Formula & Symmetry & Case & experiment & Theory & Result \\
\hline
rhombohedral Y$_2$MgGeO$_6$ & R$\bar{3}$, rhombohedral & - & - & r2SCAN & calculated widest gap near the Fermi level 5.778 eV; calculated gap between filled and empty levels 5.778 eV \\
orthorhombic CaSr$_2$NAs & Imma, orthorhombic & - & - & HSE12s & calculated widest gap near the Fermi level 1.123 eV; calculated gap between filled and empty levels 1.123 eV \\
cubic cesium manganese bromide Cs$_2$MnBr$_6$ & Fm$\bar{3}$m, cubic & Bi$_{\mathrm{Mn}}$, 1 in every 4 substituted & - & r2SCAN+rVV10 & calculated widest gap near the Fermi level 0.702 eV; calculated gap between filled and empty levels 0.100 eV \\
tetragonal magnesium zinc oxide MgZn$_5$O$_6$ & P$\bar{4}$m2, tetragonal & Ni$_{\mathrm{Zn}}$ (site 1 of 3), 1 in every 20 substituted & - & HSE06 & calculated widest gap near the Fermi level 2.137 eV; calculated gap between filled and empty levels 2.137 eV; net spin moment of the cell 2 μB; largest spin moment on one atom 1.722 μB \\
ilmenite-type TiZnO$_3$ & - & Be$_{\mathrm{Zn}}$, 1 in every 8 substituted & undoped TiZnO3 (R-3): band gap = 3.06 eV & HSE06 & calculated widest gap near the Fermi level 4.686 eV; calculated gap between filled and empty levels 4.686 eV \\
SbAs3Te6 & P21/m & Si substituting for Sb, 1 in 4 & - & rVV10 & calculated widest gap near the Fermi level 0.281 eV; calculated gap between filled and empty levels 0.000 eV \\
monoclinic CaSrSiO$_4$ & P2$_1$/m, monoclinic & - & - & sX-LDA & calculated widest gap near the Fermi level 5.911 eV; calculated gap between filled and empty levels 5.911 eV \\
wurtzite ZnSe & P63mc & Ta substituting for Zn, 6.25% Ta & undoped ZnSe (wurtzite, P63mc): band gap = 2.8 eV & PBEsol & calculated widest gap near the Fermi level 1.285 eV; calculated gap between filled and empty levels 0.000 eV \\
orthorhombic SnGeTe$_2$ & Fdd2, orthorhombic & Sn$_{\mathrm{Ge}}^{0}$, 32-atom supercell & - & AM05 & calculated widest gap near the Fermi level 0.229 eV; calculated gap between filled and empty levels 0.229 eV \\
rhombohedral NaBS$_2$ & R$\bar{3}$c, rhombohedral & Se$_{\mathrm{S}}$ (2-fold site), 1 in every 24 substituted & - & r2SCAN & calculated widest gap near the Fermi level 2.810 eV; calculated gap between filled and empty levels 2.810 eV \\
cubic aluminum vanadium oxide AlVO$_4$ & F$\bar{4}$3m, cubic & Ge$_{\mathrm{Al}}$, dopant: Ge, 12.5% & - & r2SCAN & calculated widest gap near the Fermi level 3.532 eV; calculated gap between filled and empty levels 0.000 eV \\
tetragonal cadmium gallium oxide CdGa$_2$O$_4$ & P$\bar{4}$2m, tetragonal & Ge$_{\mathrm{Ga}}$, 1 in every 8 substituted & undoped CdGa2O4 (Fd-3m): band gap = 3.5 eV (powder, diffuse reflectance) & PBEsol & calculated widest gap near the Fermi level 1.313 eV; calculated gap between filled and empty levels 0.000 eV \\
monoclinic Sb$_2$AsS$_2$ & C2/m, monoclinic & Na$_{\mathrm{Sb}}$ (5-fold site), 1 in every 12 substituted & - & HSE06+D3(BJ) & calculated widest gap near the Fermi level 0.279 eV; calculated gap between filled and empty levels 0.000 eV \\
rhombohedral molybdenum oxide MoO$_2$ & R3m, rhombohedral & - & - & TM & calculated widest gap near the Fermi level 0.541 eV; calculated gap between filled and empty levels 0.541 eV \\
trigonal Al$_2$Ga$_4$P$_5$As & P3m1, trigonal & Sn$_{\mathrm{Al}}$ (next to 3 As and 1 P), 1 in every 6 substituted & - & PBEsol & calculated widest gap near the Fermi level 1.143 eV; calculated gap between filled and empty levels 0.000 eV \\
M'-YTaO4 & P2/c & V substituting for Ta, 1 in 4 & undoped YTaO4 (P2/c): band gap = 5.1 eV (powder, absorption edge and luminescence excitation) & HSE06 & calculated widest gap near the Fermi level 4.143 eV; calculated gap between filled and empty levels 4.143 eV \\